Na2CaCl4 [Imma]; TASK; calculated difference between the minimum direct gap and the fundamental gap with the TASK functional: 0.00 eV
TaMg7O5N3 [P4mm, #99]; DFT-HSE06; calculated energy gap: 2.0 eV
Al2CuRu [P4/mmm, #123]; DFT-PBEsol; room-temperature resistivity: 9 uOhm cm
dilanthanum triselenide (La2Se3) [P-3m1, #164]; DFT-PBEsol (remark: doubtful); phonon thermal conductivity along the c-axis at 300 K: 1.923 W/m-K
TaCoGa8 [Pm-3m]; DFT-r2SCAN; magnetic moment: 0.0 μB/atom
Sn5Li2 [P4/mbm, #127]; DFT-r2SCAN; D_calc: 6.13 g/cm^3; energy above the lowest-energy combination of other phases: 37 meV per atom; cohesive energy of the solid: 2.93 eV atom⁻¹; density of states at the Fermi level: 0.38 per eV per atom
K2Ta2WO9 [P3]; DFT-r2SCAN; D_calc: 6.77 g/cm^3; energy above the lowest-energy combination of other phases: 31 meV per atom; cohesive energy of the solid: 6.40 eV atom⁻¹
P2-sodium cobalt oxide [P63/mmc, #194]; r2SCAN+U; κ_C/(κ_P + κ_C) at T = 300 K (r2SCAN+U phonon BTE): 0.0 %; lowest directional κ_L at 300 K (r²SCAN+U): 12.51 W/m-K; lattice thermal conductivity anisotropy κ_max/κ_min at 300 K (r2SCAN+U): 4.2; mean relative phonon linewidth at 300 K (r2SCAN+U): 0.8 %; four-phonon contribution to the total scattering rate of heat-carrying phonons at 300 K (BTE, r2SCAN+U): 8 %; largest principal value of the r2SCAN+U BTE lattice thermal conductivity tensor at 300 K: 52.95 W/m-K
AgIrLaGe2(001) slab [P4/nmm, #129]; learned potential, on a structure that it relaxed and DFT didn't; ΔE_ads of C* (MLFF energy, MLFF-optimised geometry): 3.36 eV; adsorption energy E_ads of CH3 (structure optimized and energy computed with a machine-learning interatomic potential): 0.84 eV; adsorption energy difference E_ads(C) − E_ads(CH3) from MLIP relaxations: 2.53 eV
Zn3Ru [Pm-3m, #221]; DFT-r2SCAN; bulk modulus B_0: 160 GPa
Ti4La4SrO15 [P321, #150]; DFT-r2SCAN; mean atomic volume: 12 Å^3/atom
Ba2HoTaO6 [I4/m]; r2SCAN, of the electrons alone, at long wavelengths; refractive index: 2.068; birefringence magnitude: 0.007
NbSc2LiC2 [P63/mmc, #194], compare: elements; DFT (LDA); LDA equilibrium volume: 15.35 Å^3/atom; E_form calculated within the LDA: -0.529 eV atom⁻¹
Pb2OBr2 [Cmmm]; DFT-PBE; calculated energy gap: 1.1 eV
inverse perovskite Ca3NTl; DFT-PBEsol; bulk modulus B_0: 53 GPa
Cd3SrO4 [Pm-3m, #221]; PET-OMAD-S (machine-learned potential); bulk modulus B_0: 124 GPa
W5LaGe3 [P4/mmm, #123], element: Ge; a learned potential, harmonic, on a structure that the potential relaxed and DFT didn't; lowest zone-center optical phonon frequency (MLIP, imaginary shown as negative): 42 1/cm; highest Γ-point phonon frequency without LO-TO splitting (machine-learning potential): 251 1/cm; phonon ω_min over cell-doubling q (ML potential, < 0 if imaginary): -82 1/cm; wavenumber of the largest imaginary mode from a machine-learned force field (written as negative, 0 if absent): -82 1/cm; highest phonon frequency from a machine-learned interatomic potential: 259 1/cm
Sn2Tc5ReAs12 [Cmc21, #36]; DFT-HSE06; calculated energy gap: 1.1 eV
3C-carborundum; DFT-PBE; conduction-band effective mass: 0.29 mₑ [lab value: electron mass = 0.31 m_e (zincblende)]
CrBe2LiO4 [P3m1, #156]; r2SCAN+U; magnetic moment: 0.0 μB/atom
CoLiRbH5 [Pmmm, #47]; DFT-r2SCAN; mean atomic volume: 13 Å^3/atom
Co4Sb3As9 [R3, #146]; DFT-PBE; formation energy per atom: -0.2 eV atom⁻¹
Pd2Hf3Si3 [Cmcm, #63]; DFT-PBE; formation energy per atom: -0.9 eV atom⁻¹
NaAg(CO3)2 [I4/mmm]; DFT-r2SCAN; D_calc: 2.06 g/cm^3; energy above the lowest-energy combination of other phases: 75 meV per atom; cohesive energy of the solid: 4.78 eV atom⁻¹
lithium tetrafluoroaurate (LiAuF4) [P21/c, #14]; r2SCAN+rVV10; D_calc: 6.25 g/cm^3; cohesive energy of the solid: 3.39 eV atom⁻¹
WFe3N4 [Pmn21, #31]; r2SCAN+rVV10; D_calc: 7.38 g/cm^3; cohesive energy of the solid: 5.52 eV atom⁻¹
Ni2CaB2 [I4/mmm, #139]; DFT-r2SCAN; D_calc: 4.83 g/cm^3; cohesive energy of the solid: 5.05 eV atom⁻¹; density of states at the Fermi level: 0.41 per eV per atom
Si2GeSn [Pmm2, #25], +1.5% biaxial strain in the (001) plane; DFT-PBEsol; lattice parameter a: 4.112 Å; unit-cell edge length b: 4.136 Å; unit-cell parameter c: 5.707 Å; D_calc: 4.235 g/cm^3; average nearest-neighbor distance ⟨d_NN⟩: 2.462 Å; shortest bond length from Ge to its first coordination sphere: 2.447 Å
Heusler GaCu2Sc; DFT-r2SCAN; mean atomic volume: 15 Å^3/atom [lab value: volume = 14.59 Å³/atom (diffraction)]
HgCs4P2 [R-3m, #166]; DFT-r2SCAN; formation energy per atom: -0.5 eV atom⁻¹
Gd2OsH6 [Fm-3m]; DFT-r2SCAN; magnetic moment: 1.7 μB/atom
Y2In5Ge [Pmmm]; DFT-r2SCAN; magnetic moment: 0.0 μB/atom